Simulation summary

DFT-r2SCAN predicts that ZrCuSiAs [P4/nmm, #129] has a density of 6.62 g/cm³, an energy above competing phases of 14 meV/atom, a cohesive energy of 4.96 eV/atom and a states at Fermi level of 0.15 per eV per atom.
DFT-r2SCAN predicts that Ba2Ti11O24 [P1, #1] has a density of 4.37 g/cm³, an energy above competing phases of 29 meV/atom and a cohesive energy of 6.68 eV/atom.
DFT-PBEsol gives CeSi2 [I41/amd, #141] a density of 5.662 g/cm³, a mean distance to the nearest neighbour of 2.590 Å, a lattice constant a of 4.047 Å, a lattice constant c of 14.06 Å and a mean distance from the Ce site to its 12 nearest neighbours of 3.094 Å. When CeSi2 (I41/amd) is measured, the density is 5.41 g/cm³ and a = 4.156, c = 13.84 Å (diffraction).
DFT-r2SCAN gives Pt3Si [Cmcm, #63] a density of 16.52 g/cm³, an energy above competing phases of 0 meV/atom, a cohesive energy of 6.01 eV/atom and a states at Fermi level of 0.36 per eV per atom. Experimentally, Pt3Si (phase not stated) has a density of 17.549 g/cm³ (X-ray).
r2SCAN+rVV10 predicts that amorphous Ga17Se55Te28 (remark: a learned potential made the glass) has a density of 4.94 g/cm³.
DFT-r2SCAN gives Sc2Ti2O7 [Fd-3m, #227] a density of 4.20 g/cm³ and a cohesive energy of 6.88 eV/atom.
DFT-r2SCAN gives Cu2MnSiS4 [Pmn21, #31] a density of 3.82 g/cm³, an energy above competing phases of -9 meV/atom and a cohesive energy of 4.15 eV/atom. Measurements on it find a density of 3.8 g/cm³ (orthorhombic).
DFT-r2SCAN predicts that Li2SrGeO4 [P3121, #152] has a density of 4.14 g/cm³, an energy above competing phases of -29 meV/atom and a cohesive energy of 4.96 eV/atom.
DFT-r2SCAN predicts that KNaTe [Pnma] has a density of 3.09 g/cm³, an energy above competing phases of -39 meV/atom and a cohesive energy of 2.62 eV/atom.
DFT-r2SCAN gives Ti2WGa2 [P4/mbm] a density of 8.940 g/cm³, a mean distance to the nearest neighbour of 2.517 Å, a lattice constant a of 6.763 Å, a lattice constant c of 3.404 Å and a mean distance from the W site to its 4 nearest neighbours of 2.664 Å.
r2SCAN+rVV10 gives AgCuZnAlS4 [I-4] a density of 4.16 g/cm³, an energy above competing phases of 58 meV/atom, a cohesive energy of 3.84 eV/atom and a states at Fermi level of 0.50 per eV per atom.
r2SCAN+rVV10 gives SnMoSe5 [P1, #1] a density of 5.80 g/cm³, an energy above competing phases of 28 meV/atom and a cohesive energy of 3.77 eV/atom.